cubic CeO2, +2.4% strain applied along the [110] axis
functional: HSE06+BSE
remark: doubtful
electron–hole binding energy of the lowest direct excitonic state: 0.417 eV
optical gap (lowest bright exciton): 3.191 eV
refractive index at λ = 589 nm from the Bethe–Salpeter equation: 2.744
experiment: unstrained CeO2 (cubic, Fm-3m): refractive index = 2.2 (at 5000 nm)

tetragonal Ca2MgCu4Ge3 (space group P-4m2)
functional: r2SCAN
Fermi-level DOS projected onto Ca 3d orbitals (per eV per Ca atom): 0.44
Fermi-level DOS projected onto Cu 3d orbitals (per eV per Cu atom): 0.12
Fermi-level DOS projected onto Ge 4s orbitals (per eV per Ge atom): 0.029
Fermi-level DOS projected onto Ge 4p orbitals (per eV per Ge atom): 0.52

baddeleyite-type HfO2, (N_O + Sn_Hf) complex
functional: PBE0
E(4+/2+) - E_VBM: 1.53 eV
E(2+/+) - E_VBM: 2.08 eV
E(+/-) - E_VBM: 2.10 eV

Mn4CuAl5 (space group P4/mmm)
functional: r2SCAN
d(log moment)/d(log volume): 1.04
K: 104 GPa

tetragonal Sr2CuF6 (space group I4/mmm)
functional: r2SCAN
atomic volume: 13.4 Å³/atom
experiment: Sr2CuF6 (Cmce): volume = 14.88 Å³/atom (diffraction)

orthorhombic NiRuGe2 (space group Pmc21)
functional: r2SCAN
ρλ product along the least favorable axis: 106 ×10⁻¹⁶ Ω m²

rhombohedral Sc2CuZn16 (space group R3m)
functional: r2SCAN
interband imaginary permittivity ε″ at 0.5 eV: 136
interband imaginary permittivity ε″ at 0.75 eV: 66
interband imaginary permittivity ε″ at 1 eV: 35
interband imaginary permittivity ε″ at 1.25 eV: 25
interband imaginary permittivity ε″ at 1.5 eV: 22
interband imaginary permittivity ε″ at 2 eV: 22

monoclinic Sb3InSe2S2Te2 (space group Cm), fixed Sb3GaSe2S2Te2 cell
functional: r2SCAN+D3(BJ)
lowest zone-center optical phonon frequency (negative if imaginary): 38.91 cm⁻¹

Au5Sn on InGaP2(110)
functional: r2SCAN with HSE06 band edges
remark: this method failed its lab check
n-type Schottky barrier height: 1.08 eV
p-type Schottky barrier height: 0.65 eV

TaNbCu3Ti3 (space group P4mm)
functional: PET-OMAD-S (machine-learned potential)
lowest zone-center optical phonon frequency (negative if imaginary): 101.1 cm⁻¹

Lu2ZrO5 (space group Cmcm)
functional: r2SCAN
formation energy relative to the convex hull: 37 meV per atom
cohesive energy per atom: 7.36 eV/atom
mass per unit volume: 7.24 g/cm³

triclinic C10H10ClCrNO3 (space group P-1)
functional: HSE06
calculated E_gap: 3.27 eV

tetragonal PdCu5Au2 (space group I4/mmm)
functional: r2SCAN
electric field gradient V_zz at Pd: 3.05 ×10²¹ V/m²
quadrupole asymmetry parameter for palladium: 0.00
abs(C_Q) for Pd: 48.7 MHz
frequency of the uppermost Pd NQR line: 14.6 MHz

monoclinic Rb2Cr2UTe6 (space group C2/m)
functional: r2SCAN+rVV10
Cr-projected spin moment magnitude from a calculation with spin-orbit coupling: 3.22 Bohr magnetons
U-projected spin moment magnitude from a calculation with spin-orbit coupling: 2.04 Bohr magnetons
total spin magnetization with SOC: 7.94 μB per formula unit

hexagonal BaO (space group P63mc)
functional: LDA
static dielectric constant ε_0: 13.8
experiment: BaO (Fm-3m): static permittivity = 34 (at 248 and 333 K, 600 MHz)

cubic KH (space group Fm-3m), at a temperature of 300 K
functional: r2SCAN
lattice thermal conductivity κ_L: 7.9 W m⁻¹ K⁻¹
k_L (no isotope scattering): 8.2 W m⁻¹ K⁻¹
κ_ph with boundary scattering for 100 nm grains: 5.4 W m⁻¹ K⁻¹
lattice contribution to the thermal diffusivity: 5.8 mm²/s
heat capacity at constant volume (C_v): 1.37 MJ/(m³ K)
anharmonic linewidth/frequency (heat-capacity-weighted, %): 5.1